AgZn2GaS4 (silver zinc gallium sulfide) in I-42m
functional: r2SCAN meta-GGA
shear elastic modulus: 28.2 GPa
modulus of elasticity: 75.1 GPa
transverse contraction ratio: 0.33
density ρ: 4.42 g/cm3
bulk modulus: 74.5 GPa
universal anisotropy index (5G_V/G_R + K_V/K_R − 6): 0.85

monolayer α-In2Se3 (tetrahedral In down) on Cr(110)
functional: r2SCAN+rVV10
remark: the sheet didn't stay whole
W_ad (unrelaxed): 5.482 J/m^2
vertical separation d_z at the interface: 1.859 Å
work function Φ of the contact: 5.013 eV
vacuum level with the sheet relative to that without it: 0.491 eV

Y-Sc-Pt-Al compound YScPt4Al2 in P-6m2
functional: r2SCAN meta-GGA
electronic density of states at the Fermi level N(E_F): 0.49 per eV per atom

PdCuGe (palladium copper germanide) in C2/m
functional: r2SCAN meta-GGA
plasma energy: 4.98 eV
Fermi-surface rms average of v_F: 7.62 ×10⁵ m/s
figure of merit ρ_0λ: 15.8 ×10⁻¹⁶ Ω m²
smallest intraband plasma frequency: 4.45 eV
largest principal plasma frequency: 5.61 eV
figure of merit ρλ along the optimal transport axis: 12.5 ×10⁻¹⁶ Ω m²

Cs3NaMn2I9 (cesium sodium manganese iodide) in P-3m1
functional: r2SCAN+U+rVV10
computed band gap in the presence of spin-orbit coupling: 0.00 eV

beta-ZrNI
functional: r2SCAN and r2SCAN+rVV10
maximum polar-mode LO frequency ω_LO: 666 cm-1

InGa4P2Sb3 in R3m
functional: DFT (PBEsol)
formation energy per atom: -0.16 eV/atom

Ba2ZnO3 (barium zinc oxide) in C2/c
functional: r2SCAN meta-GGA
pressure dependence ∂ν_i/∂P of the highest-frequency vibration: 9.3 cm-1/GPa
−d ln ω_max/d ln V: 1.25
minimum mode Grüneisen parameter for frequencies at or above 50 cm-1: 0.72
bulk modulus (K): 81 GPa

SmMoO4Cl in C2/m, at 300 K
functional: r2SCAN meta-GGA
phonon thermal conductivity along the a axis: 1.9 W m⁻¹ K⁻¹
lattice contribution to the b-axis thermal conductivity: 1.8 W m⁻¹ K⁻¹
lattice thermal conductivity κ_l in the c direction: 2.0 W m⁻¹ K⁻¹

Mg2TaMoO6 in P21/m
functional: r2SCAN+U
EFG V_zz (Ta): 37.6 ×10²¹ V/m²
η of the EFG at Ta: 0.20
magnitude of the Ta quadrupole coupling constant: 2880 MHz
highest nuclear quadrupole resonance frequency of tantalum: 615 MHz
EFG V_zz (Mo): -6.27 ×10²¹ V/m²
η of the EFG at Mo: 0.58

V14MoAl in Cmmm
functional: r2SCAN meta-GGA
formation energy per atom: -0.07 eV/atom

MgZnTe2 in P-4m2
functional: HSE06 hybrid DFT
computed E_g^dir: 2.55 eV

Sr-Pd-Zn-Al compound Sr2Pd4Zn3Al in P-4m2
functional: r2SCAN meta-GGA
maximum ρλ over the transport axes: 23.3 ×10⁻¹⁶ Ω m²

ordered Cs0.75K0.25Cl in Cmmm
functional: r2SCAN+rVV10
electron effective mass m_e* along the c direction: 0.43 m₀
electron m* (∥ b): 0.44 m₀
m_e*[100]: 0.44 m₀

γ-TaON, vacant N site, 4i site at (0.05, 0, 0.86), under the growth conditions most favorable for the defect
functional: r2SCAN with HSE06 band edges
remark: further charges may be stable
formation energy in the +3 charge state with the Fermi level at the valence band maximum: -4.88 eV
formation energy in the +2 charge state with the Fermi level at the valence band maximum: -2.45 eV
formation energy in the +1 charge state with the Fermi level at the valence band maximum: -0.06 eV

monoclinic Y2GeO5(110) covered by fcc Cu(100)
functional: r2SCAN+rVV10
remark: this method failed a lab check: work of separation
work of separation W_sep: 1.28 J/m^2

hexagonal Li3P(0001) covered by CsCl-type LiTl(111)
functional: r2SCAN+rVV10
shortest interfacial contact distance: 2.51 Å
interface dipole potential: 0.84 eV

AuCuGa4 in P4/mmm
functional: r2SCAN meta-GGA
phonon-limited basal-plane resistivity at 300 K: 9.861 micro-ohm cm
phonon resistivity ρ_ph parallel to c at T = 300 K: 13.05 micro-ohm cm
electron-phonon coupling constant λ: 0.530
electron MFP at 300 K: 10.89 nm

AgCu2AsO4 in I-42m
functional: DFT (PBEsol)
wavenumber of the lowest-lying optical phonon at the Brillouin zone centre (negative if imaginary): -89.89 cm-1

Hf3S5Te in P3m1, +3.6% biaxial strain in (0001), no Poisson relaxation
functional: BEEF-vdW
mean density of states in a window of roughly ±0.2 eV centred on E_F: 0.195 states/eV per atom
E_strain: 24.12 meV/atom
mean in-plane normal stress in the tension-positive convention: 4.160 GPa

(NH4)2MoO4 in C2/m
functional: HSE06 hybrid DFT
computed E_g: 5.97 eV

RbCmSiS4 in Pnma
functional: r2SCAN+rVV10
abs(m_s) on Cm (SOC): 6.55 μ_B

Al3NAs2 in I-4m2
functional: HSEsol
computed E_g: 0.94 eV

ordered Sn1.5Si1.5Pb2 in Imm2
functional: HSE06 hybrid DFT
computed E_g: 0.00 eV

Y6WO12 in R-3, +1.5% biaxial strain in the (11-20) plane
functional: r2SCAN meta-GGA
unit-cell parameter c: 9.464 Å
density ρ: 5.788 g/cm3
average nearest-neighbour interatomic distance: 2.099 Å
distance from oxygen to the closest atom in its first coordination shell: 1.929 Å
largest O–ligand distance in the first coordination shell: 2.313 Å
(11-20) out-of-plane strain: -1.290 %
experiment: unstrained Y6WO12 (Fm-3m): density 6000 kg/m³; unstrained Y6WO12 (R-3): a = 9.751, c = 9.332 Å (diffraction)

NbV3Sn2C2 (niobium vanadium tin carbide) in P3m1, 119Sn Mössbauer effect
functional: r2SCAN meta-GGA
site-averaged isomer shift δ_IS (CaSnO3 or SnO2 reference): 2.01 mm/s

Na3Br2Cl in Cmcm
functional: r2SCAN meta-GGA
m_h* (harmonic average over directions): 1.363 m₀

PbBi2TiO6 (lead bismuth titanium oxide) in R3, keeping the PbBi2ZrO6 lattice
functional: HSE06 hybrid DFT
wavenumber of the lowest-lying optical phonon at the Brillouin zone centre (negative if imaginary): 54.29 cm-1

Li2S·5H2O in Cmcm
functional: r2SCAN+rVV10 shifted to the HSE06 gap
absorption threshold for vertical transitions at α = 1 μm⁻¹: 5.43 eV
computed absorption onset relative to the band gap: 0.07 eV
absorption threshold for vertical transitions at α = 10 μm⁻¹: 5.96 eV
direct absorption coefficient at 589 nm: 0.00 per μm
ideal PCE at 0.5 μm absorber thickness (direct transitions only): 0.0 %

Mn-Zn-Ga compound MnZn2Ga in P4/mmm
functional: r2SCAN meta-GGA
maximum ρλ over the transport axes: 11.2 ×10⁻¹⁶ Ω m²
spin polarization P of the electric current: 43 %

AgSbAsO6 in C2/c, (11-3) surface plane, O-terminated, with half a plane of Ag, AsO2 and O beneath
functional: r2SCAN meta-GGA
empty surface state depth below E_C: 0.34 eV
isotropic part of the surface stress tensor (positive for tension): 0.0 N/m

Mg3Y4Ga in P4/mmm
functional: HSE06 hybrid DFT
mean density of states in a window of roughly ±0.2 eV centred on E_F: 0.609 states/eV per atom